HSE06 run on K2Li2TiSe4 (space group C2/m, monoclinic) finished: cell volume per atom = 23 Å^3/atom
r2SCAN+rVV10 run on CaSb3Se6 (space group P2_1/m, monoclinic) finished: cell volume per atom = 27 Å^3/atom
PBEsol run on MgVN2 (space group R-3m, rhombohedral), spins alternating (11-20) planes finished: cell volume per atom = 9 Å^3/atom
r²SCAN run on Rb2Cu2TiS4 (space group P4_2/mcm, tetragonal) finished: cell volume per atom = 23 Å^3/atom; vs experiment: volume 22.95 Å³/atom (153 K, diffraction)
r²SCAN run on La2AuP2O (space group C2/m, monoclinic) finished: cell volume per atom = 21 Å^3/atom
SevenNet-0 (machine-learned potential) run on Sn2GePb (space group P-6m2, hexagonal), -0.8% biaxial strain in the (10-10) plane finished: cell volume per atom = 35 Å^3/atom
r2SCAN+U run on NiNb2O6 (space group P42/mnm) finished: cell volume per atom = 11 Å^3/atom; vs experiment: NiNb2O6 (Pbcn): volume 11.16 Å³/atom (diffraction)
HSE06 run on LaRh2B2P (space group I4/mmm, tetragonal) finished: cell volume per atom = 15 Å^3/atom
r²SCAN run on LaPdGaGe2 (space group I-4m2, tetragonal) finished: cell volume per atom = 20 Å^3/atom
r²SCAN run on Ca3MoO6 (space group R-3, rhombohedral) finished: cell volume per atom = 14 Å^3/atom
r²SCAN run on TiCoPdGa (space group F-43m, cubic) finished: cell volume per atom = 14 Å^3/atom
PBEsol run on Rb2AuI (space group R-3m, rhombohedral) finished: cell volume per atom = 45 Å^3/atom
PBEsol+D3(BJ) run on SrZnO2 (strontium zincate) (space group R-3m, rhombohedral), +2.4% biaxial strain in the (0001) plane finished: cell volume per atom = 19 Å^3/atom; vs experiment: unstrained SrZnO2 (Pnma): volume 13.90 Å³/atom (diffraction)
HSE06 run on Y2CuAu (space group Fm-3m, cubic) finished: cell volume per atom = 22 Å^3/atom
SCAN run on SiGe4C (space group P3m1, trigonal) finished: cell volume per atom = 19 Å^3/atom
r²SCAN run on Sc4Sb3 (space group I-43d, cubic) finished: cell volume per atom = 24 Å^3/atom